According to r²SCAN, zinc blende MgS has a high-frequency dielectric constant ε∞ (r2SCAN) of 3.76. In the lab, MgS (rock-salt, Fm-3m) shows an electronic permittivity of 5.11.
At the r²SCAN level, MgInBr₃ (Pnma) shows a high-frequency dielectric constant ε∞ (r2SCAN) of 4.53.
At the r²SCAN level, MgZn4Se5 (P3m1) shows a high-frequency dielectric constant ε∞ (r2SCAN) of 5.86.
At the r²SCAN level, rhombohedral perovskite LaAlO₃ shows a high-frequency dielectric constant ε∞ (r2SCAN) of 4.38. When LaAlO3 (R-3c) is measured, the electronic permittivity is 4.51 (perovskite, single crystal, FTIR reflectivity with factorized TO-LO fit).